La2Ti3O9 [P21, no. 4] was studied in r2SCAN, where its K0 equals 84 GPa.
Na4TbY3Te8 [R-3m] was studied in r²SCAN+rVV10 shifted to the HSE06 gap (remark: 4f levels left out), where its calculated absorption onset energy minus bandgap equals 1.02 eV, its energy at which direct absorption first reaches 10 per micrometre equals 2.94 eV, its linear absorption coefficient (direct transitions, 589 nm) equals 0.0076 per μm and its ideal solar cell efficiency for a 0.5 μm thick absorber with direct absorption only equals 4.2 %.
Within r2SCAN, Nb7Ni [R-3m, no. 166] (+1% uniaxial strain along [11-20], other dimensions held) is found to have a calculated bandgap energy of 0.00 eV.
MoPd5Pt2 [Pbam] was studied in r2SCAN, where its 400–700 nm absorption cross section per volume of a sphere in water in the small-particle limit equals 8.9 μm²/μm³ and its 700–1350 nm absorption cross section per volume of a sphere in water in the small-particle limit equals 2.0 μm²/μm³.
CaGeSi [C2/m, no. 12] was studied in r2SCAN, where its lightness (L*) equals 73, its a* value equals -1, its b* (CIELAB color) equals -5 and its chroma in the CIE L*a*b* colour space equals 5.
rock-salt PbSe [Fm-3m] was studied in r²SCAN+rVV10, where its B/G equals 1.78, its longitudinal wave velocity equals 3.40 km/s, its speed of sound (transverse waves) equals 1.93 km/s, its mean sound velocity vm equals 2.14 km/s, its Debye temperature θD equals 208 K and its minimum phonon thermal conductivity equals 0.43 W/(m K). In the lab, it shows a longitudinal speed of sound of 3220 m/s (NaCl type), a transverse speed of sound of 1760 m/s (NaCl type), a mean speed of sound of 1.805 km/s (polycrystal, 295 K, ultrasonic pulse-echo) and a Debye temperature of 138 K (200 K, calorimetric).
Ti6IrN4 [Cmcm, no. 63] was studied in r2SCAN, where its 400–700 nm absorption cross section per volume of a sphere in water in the small-particle limit equals 17 μm²/μm³ and its 700–1350 nm absorption cross section per volume of a sphere in water in the small-particle limit equals 5.2 μm²/μm³.
Within r2SCAN, Y2RhPtGa4 [Amm2, no. 38] is found to have an occupation n_4s per Ga atom of 1.1, a normalized first moment of the occupied Ga 4s projected density of states about EF of -6.74 eV, an occupation n_4p per Ga atom of 2.2 and a normalized first moment of the occupied Ga 4p projected density of states about EF of -2.99 eV.